Compound	Space group	Method	Bulk modulus B_0 [GPa]	lab value
Nb4Ta5Zr	P4/mmm	DFT (r2SCAN)	172	-
GaHg2LiS4	I-42m	DFT (r2SCAN)	51	-
Ca6RhPd5	Cmmm	DFT (r2SCAN)	64	-
Ru8B3	P63/mmc	DFT (r2SCAN)	314	-
CuIn3As2Te2	P-4m2	r2SCAN+rVV10	56	-
AlMo2V	Ama2	DFT (r2SCAN)	217	-
K2CdGeO4	I-4	DFT (r2SCAN)	53	-
NbZr4Ge3	I4/mcm	DFT (r2SCAN)	139	-
B20 iron monosilicide	-	DFT (r2SCAN)	197	bulk modulus 172 GPa (B20, powder, X-ray diffraction in multianvil apparatus)
A15 AuNb3	-	HSEsol	207	-
HfTi2N4	Cmcm	DFT (r2SCAN)	266	-
Ir5Fe	Cmmm	PET-OMat-S (machine-learned potential)	197	-
Au2Pt	P-3m1	DFT (r2SCAN)	191	-
KN3	R-3m	PET-OMat-S (machine-learned potential)	16	KN3 (I4/mcm): bulk modulus 18.6 GPa
Zn4Sr3	Immm	DFT (r2SCAN)	29	-
C10H16Br6In2P2	Pm	r2SCAN+rVV10	9	-